HSE06 hybrid DFT gives Ba4Zr3TiO12 (P4/mmm, no. 123) a calculated least direct gap of 3.54 eV, a density of 6.20 g/cm³ and an energy above competing phases of 13 meV/atom.
DFT (PBEsol) predicts that α-Ti (P63/mmc) has an elastic constant C13 of 82.09 GPa, an elastic constant C33 of 199.6 GPa, an elastic constant C44 of 41.80 GPa, a Poisson's ratio (Hill average) of 0.332, a longitudinal speed of sound in a polycrystal of 6.123 km/s and a transverse speed of sound in a polycrystal of 3.072 km/s. Experiment gives it a C13 of 69 GPa (α, hexagonal close-packed, single crystal, 298 K, adiabatic), a C33 of 181 GPa (hcp), a C44 of 47 GPa (hcp alpha, single crystal, ultrasonic), a Poisson's ratio of 0.32 (polycrystal, 295 K), a longitudinal speed of sound of 6.16 km/s and a transverse speed of sound of 3125 m/s (298 K).
PBE0@PBE predicts that MgZnO2 (R-3m) (+1.5% uniaxial strain along [0001]) has a calculated smallest direct gap of 5.125 eV. Experiment gives MgZnO2 (alloy, P63mc) a band gap of 4.5 eV (film).
a relaxation time of 10 fs in r2SCAN with spin-orbit coupling gives TlCuSb2Te4 (Cmc21, no. 36) (temperature: 300, doping: 20) a peak power factor with electrons at 300 K for 10 fs of 4.6 μW/(cm K²) and a peak power factor with holes at 300 K for 10 fs of 9.7 μW/(cm K²).
DFT (PBEsol) predicts that rhombohedral GeTe ((0001)-plane biaxial strain: -2.4%) has an elastic constant C44 of 49.10 GPa, an energy relative to the unstrained cell of 10.09 meV/atom, a mean in-plane stress, positive in tension of -2.630 GPa, a Poisson's ratio (Hill average) of 0.200, a longitudinal speed of sound in a polycrystal of 3.763 km/s and a transverse speed of sound in a polycrystal of 2.305 km/s. In experiments on unstrained GeTe (R3m), the Poisson's ratio is 0.27 (resonant ultrasound spectroscopy at room temperature), the longitudinal speed of sound is 3437 m/s and the transverse speed of sound is 1.74 km/s (polycrystal, 300 K, resonant ultrasound).
r2SCAN+rVV10 predicts that Ge4Te3Se (R3m) has a volume of 26.4 Å³ per atom.
EAM (force field) predicts that AgCu2Al (P-3m1, no. 164) has an elastic constant C44 of 20.18 GPa, a Poisson's ratio (Hill average) of 0.383, a longitudinal speed of sound in a polycrystal of 4.205 km/s, a transverse speed of sound in a polycrystal of 1.834 km/s and an elastic Debye temperature of 252.1 K.
r2SCAN+U predicts that CrVCl4 (C2/c) has a density of 2.92 g/cm³ and an energy above competing phases of 7 meV/atom.
PBE against the same mixture gives LuRe2BC (Cmcm) (compare: mixture) an energy in PBE above the mixture of its competing phases of 9 meV per atom.
HSE06 hybrid DFT predicts that K3Nb3O6(BO3)2 (P31m, no. 157) has a calculated band gap of 3.92 eV.
r2SCAN+U+rVV10 gives FeNbI6 (P-31m, no. 162) (remark: the magnetic order is undecided) a largest atomic moment of 3.64 μB.
DFT (PBEsol) gives Ti4CNF4 (P2/m, no. 10) (wavelength: 633, thickness: 10) a yellowness b* of 7, a chroma C* of 7, a share of sunlight that a flat surface absorbs of 44 %, a transmittance of daylight through a film 10 nm thick of 44 %, a width of the hyperbolic range of photon energy of 1.50 eV and a contrast of the reflectance between polarisations at 633 nm of 9 points.
r2SCAN meta-GGA gives LiPd2In (Fm-3m, no. 225) a density of 8.95 g/cm³, an energy above competing phases of 12 meV/atom, a cohesive energy of 3.67 eV/atom and a states at Fermi level of 0.39 per eV per atom.
r2SCAN meta-GGA gives CaBeH4 (I41/a, no. 88) a density of 1.58 g/cm³, an energy above competing phases of 39 meV/atom and a cohesive energy of 2.96 eV/atom.
r2SCAN+U gives CsFe3F10 (P4/mmm) a formation energy of -2.72 eV per atom.
r2SCAN, harmonic predicts that LaCu2In (Fm-3m) (element: Cu) has a lowest optical phonon at Γ (negative if imaginary) by r2SCAN of 80 cm⁻¹, a highest phonon at Γ without the LO shift by r2SCAN of 152 cm⁻¹, a lowest phonon among the waves that double the cell (negative if imaginary) by r2SCAN of 5 cm⁻¹, a most imaginary phonon (negative, or 0 if there is none) by r2SCAN of 0 cm⁻¹, a top of the phonon spectrum by r2SCAN of 154 cm⁻¹ and a mean phonon frequency by r2SCAN of 96 cm⁻¹.